UPd2Al3 (P6/mmm): theory against experiment

### Plasma energy
| source | value | notes |
|---|---|---|
| r²SCAN, from the Fermi surface | 3.82 eV | calculated |
| r²SCAN | 3.82 eV | calculated |
| measured | 5.46 eV | Optical reflectivity |

### Band gap
| source | value | notes |
|---|---|---|
| r²SCAN | 0.00 eV | calculated |
| GGA-PBE | 0.00 eV | calculated |
| measured | 0 eV | a metal, no gap |